Formula & Space group & System & Theory & Volume [Å³ per atom] & lab value \\
\hline
iron diarsenide (FeAs2) & Pnnm & +3% uniaxial strain along [100] & GGA-PBEsol & 14.9 & unstrained FeAs2 (Pnnm): volume 15.19 Å³/atom (diffraction) \\
NaBF4 & I41/a & - & r²SCAN & 10.7 & NaBF4 (Cmcm): volume 12.11 Å³/atom (diffraction) \\
Ni4Be3Si3 & Pm & - & GGA-PBEsol & 10.8 & - \\
SbSeI & C2/m & - & r2SCAN+rVV10 & 34.0 & SbSeI (Pnma): volume 31.15 Å³/atom (diffraction) \\
Rb6Te2O9 & C2/c & - & r²SCAN & 20.8 & - \\
HfNF & Pmmn & - & r2SCAN+D4 & 13.1 & - \\
D022 titanium trialuminide & - & -0.75% biaxial strain in the (001) plane & GGA-PBE & 15.7 & - \\
CeNi4Cd & F-43m & - & r²SCAN & 14.3 & volume 14.72 Å³/atom (diffraction) \\
CaNi3Zn2 & Cmmm & - & r²SCAN & 14.5 & - \\
O3-NaScO2 & R-3m & - & GGA-PBEsol & 11.5 & volume 11.77 Å³/atom (diffraction) \\
AgPd2Te3Se3 & R3 & - & LDA & 21.3 & - \\
aluminum (Al) & Im-3m & - & r²SCAN & 16.2 & Al (Fm-3m): volume 16.41 Å³/atom (diffraction) \\